Simulation summary

- Ag8Al (space group I4/mmm), (001) surface, 4.1 Å film: HISS (remark: doubtful: the k-mesh, or the interpolation on it, may be too coarse) density of states within about 0.2 eV of the Fermi energy 0.191 states/eV per atom
- La2Pd4InSb3 (space group P-4m2): r2SCAN average La Bader charge 1.61 e, average Pd Bader charge -0.75 e, average In Bader charge 0.33 e, average Sb Bader charge -0.17 e
- Ir4P4Te3S (space group R3), -3% biaxial strain in the (0001) plane: HSE06 lowest zone-centre optic mode frequency (negative when imaginary) 121.6 cm^-1
- FeN (space group F-43m): r2SCAN G 61 GPa, elastic modulus (E) 163 GPa
- Sr4Sn4O11 (space group P1): r2SCAN (remark: signs depend on the cell's orientation) Pockels coefficient r42 1.31 pm/V, Pockels coefficient r51 0.95 pm/V, Pockels coefficient r43 -0.90 pm/V, Pockels coefficient r41 -0.63 pm/V, Pockels coefficient r53 0.58 pm/V, Pockels coefficient r52 0.16 pm/V
- SrSnS3 (space group Pnma), lattice parameters set to CaSnS3 values: r2SCAN lowest zone-centre optic mode frequency (negative when imaginary) 55.70 cm^-1, one-third of the trace of the high-frequency dielectric tensor 8.026, static refractive index n(0) averaged over directions 2.833
- aluminium nitride, (Y_Al–Hf_Al) defect complex: r2SCAN E(d = 4.37 Å) − E(nearest pair) for q = +1 (lowest found) 0.00 eV
- Na2PbUSe4 (space group P2/m): r²SCAN+rVV10 electron effective mass along the b axis 3.5 mₑ
- barium hexathiodiphosphate(IV) (space group P21/c): r²SCAN+rVV10 slope of Eg versus pressure 47.2 meV/GPa, calculated band-gap deformation potential dE_g/d ln V -1.25 eV, calculated dE_g^dir/d ln V -1.25 eV, modulus of hydrostatic compression 26.5 GPa
- CoNiSi (space group Pnma): r2SCAN bulk resistivity times mean free path along the axis where the product is largest 19.4 ×10⁻¹⁶ Ω m², spin polarization of the current 18 %
- γ-calcium orthosilicate (space group Pnma), site: Ca1: r²SCAN+U ΔSCF, scaled to measurement energy of the first 4f→5d absorption band of Ce³⁺ 2.64 eV, Ce³⁺ 5d–4f emission energy 2.17 eV
- Ga2AsSb (space group P3m1), -1.2% uniaxial strain along [11-20]: HISS calculated band gap Eg 0.5 eV; vs experiment: unstrained GaAs0.5Sb0.5 (alloy, F-43m): band gap = 0.81 eV
- ZrSiCSn (space group P3m1): LAK calculated band gap Eg 0.0 eV
- Ti2Ni3Sn2 (space group R3m): r2SCAN R(450 nm) 47 %, R(550 nm) 46 %, R(633 nm) 45 %, R(650 nm) 46 %
- cadmium carbodiimide (space group R-3m): HSE06 calculated band gap Eg 3.6 eV
- CuAu-ordered CuInS2 (space group P-4m2): r2SCAN average static dielectric constant 12.2, mean polar optical phonon energy 33 meV, mean phonon energy 23 meV; vs experiment: CuInS2 (I-42d): static permittivity = 10.2 (4.2 K, exciton series in photoluminescence)
- BP2H5 (space group P1): HSE06 calculated direct band gap 4.24 eV, calculated Eg^SOC 4.04 eV
- PbN2Cl2 (space group C2/m): r²SCAN+rVV10 EFG tensor eigenvalue Vzz for Cl -2.44 ×10²¹ V/m², electric field gradient asymmetry η at the chlorine nucleus 0.06, magnitude of e²qQ/h at the Cl site 4.82 MHz, maximum chlorine nuclear quadrupole resonance (NQR) frequency 2.41 MHz
- Mn5Fe2 (space group C2/c): r2SCAN maximum magnetic moment on an individual atom 3.58 μB, Js 0.00 T, modulus of the electron spin polarization P(EF) 0.00 %
- (010) Ag2GeS2Te surface (space group Imm2), film thickness 17.8 Å: r2SCAN surface energy per unit area 0.3 J/m^2
- Hg2SnSe4 (space group I-42m): r²SCAN+rVV10 mh (∥ ab) 0.57 mₑ, c-axis hole effective mass 0.71 mₑ
- β-tellurium(IV) oxide, at a temperature of 300 K: r²SCAN+rVV10 phonon frequency below which 50% of the heat is carried for a grain size of 100 nm 52 cm^-1, phonon frequency below which 90% of the heat is carried for a grain size of 100 nm 263 cm^-1
- GdVOSe2 (space group C2/m): r2SCAN mean atomic volume 18 Å3/atom
- Y2Th (space group R-3m): r2SCAN bulk modulus K 46 GPa